Calculations on SrLaNi2Sn4 in Amm2 with DFT-r2SCAN yield an elastic constant C44 of 32.6 GPa, an elastic constant C55 of 46.7 GPa and an elastic constant C66 of 39.0 GPa.
As measured, FeN (P63/mmc) has a bulk modulus of 185 GPa (single crystal, single-crystal synchrotron XRD in a diamond anvil cell). With DFT-r2SCAN, we obtain for FeN in F-43m a band gap pressure coefficient of -24.0 meV/GPa, a calculated bandgap volume deformation potential αV of 4.03 eV, a calculated rate of change of the minimum vertical gap with the natural logarithm of volume of 3.10 eV, a relative change in magnetic moment per unit volumetric strain, (dM/M)/(dV/V) of 0.62 and an incompressibility K of 168 GPa.
With DFT-PBEsol, we obtain for BSi2As in I-42d (at 3 GPa) a lowest zone-centre optic mode frequency (negative when imaginary) of 141.6 cm-1.
Experiment gives NaF (Fm-3m) a bulk modulus of 46.5 GPa (NaCl structure, 298 K, adiabatic). With RPBE, we obtain for rock salt NaF a bulk modulus B0 of 38 GPa.
Calculations on a Si(B) center in BiB3O6 in Pca2_1 (site 4a at 0.07 0.67 0.55, in the growth that favours it most) with r²SCAN with HSE06 band edges (remark: further charges may be stable) yield a defect formation energy ΔHD,q (q = +1, EF = EV) of -1.63 eV, a defect formation energy ΔHD,q (q = 0, EF = EV) of 2.92 eV and a defect formation energy ΔHD,q (q = -1, EF = EV) of 8.36 eV.
With DFT-r2SCAN, we obtain for ScTi5Sn3 in P6_3/mcm a calculated band gap Eg of 0.00 eV.
Calculations on RbK2CeI6 in R3 with r²SCAN+U yield a magnetisation μ0M of 0.023 T.
Calculations on TaCoGe in P4/nmm (+1.5% uniaxial strain along [001], other dimensions held) with HISS yield a DOS within ~0.2 eV of EF of 0.269 states/eV per atom, an E(ε) − E(0) of 4.353 meV atom⁻¹ and a uniaxial stress (tension positive) of 6.553 GPa.
With DFT-r2SCAN, we obtain for A15 V3Au (-2.4% biaxial strain in the (001) plane) a lowest zone-centre optic mode frequency (negative when imaginary) of 61.87 cm-1.
With PET-MAD-S 1.6 (machine-learned potential), we obtain for HgZn4Se3Te2 in R3m a lowest zone-centre optic mode frequency (negative when imaginary) of 23.27 cm-1.
Calculations on a film of amorphous B0.8Si0.2O1.6 on 4H-SiC with DFT-r2SCAN (remark: a learned potential made the glass) yield a density of the dielectric of 1.681 g/cm³ and an optical dielectric constant of the insulator of 1.969.
With DFT-HSE06, we obtain for amorphous Si64Al36 oxynitride with 13% N (remark: a learned potential made the glass) a calculated band gap Eg including band-tail states of 4.911 eV.
Calculations on K3AuGe4 in Pmmn with DFT-r2SCAN yield a formation energy relative to the convex hull of 0.0 meV atom⁻¹, a cohesive energy of 3.00 eV per atom, a D_calc of 4.13 g/cm³ and a heat of formation with spin-orbit effects included of -0.317 eV per atom.
With SCAN+rVV10, we obtain for PdAuAgSn2 in P3m1 an enthalpy of formation of -0.13 eV per atom.
Calculations on LiCrMo2O8 in P-1 (at 300 K) with r²SCAN+U yield a phonon thermal conductivity in the a direction inside one 100 nm grain of 1.7 W/(m·K), a b-axis lattice thermal conductivity of a single 100 nm grain of 1.6 W/(m·K) and a single-grain lattice thermal conductivity κl (c axis, 100 nm grain) of 1.5 W/(m·K).
With DFT-r2SCAN, we obtain for LuNbO4 in P2/c a lutetium 5d occupation number per atom of 1.1, an occupied Lu 5d band center relative to the valence band maximum of -3.07 eV, a lutetium 4f occupation number per atom of 14, an occupied Lu 4f band center relative to the valence band maximum of -1.72 eV, a niobium 4d occupation number per atom of 2.5 and an occupied Nb 4d band center relative to the valence band maximum of -3.68 eV.
With DFT (LDA), we obtain for HfSi3C4 in R3m (remark: doubtful: it includes the strain energy of another functional's geometry) an enthalpy of formation of -0.10 eV per atom.
With DFT-HSE06, we obtain for Mg2CrO4 in C2/c a maximum absolute local magnetic moment on Cr (atomic-sphere integration) of 1.71 μB.
With DFT-HSE06, we obtain for Cu2FeI4 in I-42m a maximum absolute local magnetic moment on Fe (atomic-sphere integration) of 3.58 μB.
Calculations on CaMgPb2P4 in I-42m with DFT-HSE06 yield a calculated band gap Eg of 0.38 eV.
With DFT-r2SCAN, we obtain for BaYRh4 in F-43m a reflectance at 450 nm of 50 %, a reflectance at 550 nm of 55 %, a reflectance at 633 nm of 68 % and a reflectance at 650 nm of 68 %.
With DFT-r2SCAN, we obtain for BaGaON in Pca21 a m*_DOS (electrons) of 3.2 m₀, a conduction-band effective DOS at 300 K of 1.5e+20 per cm³, an energy difference between the first and second conduction bands of 0.23 eV, an effective mass of holes of 0.89 m₀, a m*_DOS,h of 1.4 m₀ and an effective density of states in the valence band at 300 K of 4.3e+19 per cm³.
With DFT-r2SCAN, we obtain for KBa2ReN4 in P2_1 a V/N of 20.0 Å³/atom.
Calculations on AuAlS2 in C2/c with DFT-PBEsol yield an enthalpy of formation of -0.73 eV per atom.
With DFT-r2SCAN, we obtain for IrPtAl2 in P4/mmm a L* value of 75, a CIELAB a* of 2, a b* coordinate in CIELAB colour space of 8 and a CIELAB chroma C* of 8.
With DFT-r2SCAN, we obtain for Ca2YAg2 in P4/mbm a density of states at the Fermi energy of 0.53 per eV per atom.
Calculations on Mn3PtS8 in R-3m with DFT-HSE06 yield a calculated min. direct gap of 1.24 eV and a calculated Eg (with SOC) of 0.99 eV.
Calculations on CsLi2F3 in I4/mmm with evGW@r²SCAN yield a calculated lowest direct bandgap of 12.47 eV.
Calculations on Fe3Pt in Pm-3n with DFT-r2SCAN (remark: metallic, and in good metals electrons carry most of the heat) yield a bulk/shear modulus ratio of 2.16, a longitudinal wave speed cL of 5.22 km/s, a sound velocity vT (shear mode) of 2.79 km/s, a vm of 3.12 km/s, a TD of 393 K and a theoretical minimum κL of 1.1 W/(m·K).
With r²SCAN+U+rVV10, we obtain for O1-CoO2 (at 300 K) a median group speed of heat-carrying modes in the direction of poorest heat conduction of 1.4 km/s and a median lifetime of phonons carrying heat along the worst-conducting direction of 39 ps.
With DFT-r2SCAN, we obtain for NaAg3HfTe4 in P-43m an enthalpy of formation of -0.58 eV per atom.
Calculations on CaPdSi in P2_13 with DFT-r2SCAN yield an interband ε2 at 0.5 eV of 34, an interband ε2 at 0.75 eV of 45, an interband ε2 at 1 eV of 40, an interband ε2 at 1.25 eV of 25, an interband ε2 at 1.5 eV of 20 and an interband ε2 at 2 eV of 18.